{"compound": "monoclinic ScBiCa2Ge2O9", "space_group": "P21/c", "method": "r2SCAN meta-GGA", "density [g/cm³]": 4.92, "energy above competing phases [meV/atom]": 72, "cohesive energy [eV/atom]": 5.42}
{"compound": "cubic Mg2Si", "space_group": "Fm-3m", "method": "HISS", "volume [Å³/atom]": 21, "observed": "volume 21.22 Å³/atom (diffraction)"}
{"compound": "CuAl2-type In2Ag", "method": "r2SCAN meta-GGA", "rms displacement at 298 K (Ag, c) [Å]": 0.106, "rms displacement at 298 K (Ag, perpendicular to c) [Å]": 0.148, "rms displacement at 298 K (In, c) [Å]": 0.157, "rms displacement at 298 K (In, perpendicular to c) [Å]": 0.145}
{"compound": "orthorhombic Zn3CaS2Se2", "space_group": "Amm2", "method": "HSE06 hybrid DFT", "theoretical band gap [eV]": 2.2}
{"compound": "orthorhombic Al2CaSiN4", "space_group": "Pmn21", "method": "r2SCAN meta-GGA", "electron density of states mass [m_e]": 0.43, "effective density of conduction states at 300 K [per cm³]": 7e+18, "distance to the next conduction band [eV]": 0.95, "hole mass [m_e]": 5.2, "hole density of states mass [m_e]": 7.4, "effective density of valence states at 300 K [per cm³]": 5.1e+20}
{"compound": "diamond cubic Si", "space_group": "Fd-3m", "system": "Bi on Si's site next to interstitial C", "method": "r2SCAN meta-GGA", "remark": "at or just beyond a band edge in HSE06", "transition level above valence band (+2/+1) [eV]": -0.16}
{"compound": "cubic AlPdNiMg", "space_group": "F-43m", "method": "r2SCAN meta-GGA", "states at the Fermi level per eV per atom of its element (Ni 3d)": 0.68, "states at the Fermi level per eV per atom of its element (Pd 4d)": 0.24, "states at the Fermi level per eV per atom of its element (Al 3p)": 0.50}
{"compound": "cubic Y2O3", "space_group": "Ia-3", "system": "Al_Y–Zr_Y complex", "method": "PBE0", "transition level above valence band (+2/+1) [eV]": 1.05, "transition level above valence band (+1/0) [eV]": 5.42, "transition level above valence band (0/-1) [eV]": 5.71}
{"compound": "PrGdCl3", "space_group": "C2/m", "method": "HSE06 hybrid DFT", "remark": "4f levels left out", "theoretical band gap [eV]": 1.2}
{"compound": "triclinic VPdSrO5", "space_group": "P-1", "system": "T/K = 600", "method": "r2SCAN meta-GGA", "frequency below which heat is carried (50%) [cm-1]": 57, "frequency below which heat is carried (90%) [cm-1]": 371}
{"compound": "cubic In7Cl9", "space_group": "Pa-3", "method": "r²SCAN+rVV10", "net moment [μB/atom]": 0.0}
{"compound": "Ni6InTe2", "space_group": "I4mm", "method": "r²SCAN+rVV10", "shear modulus [GPa]": 55, "Young's modulus [GPa]": 144}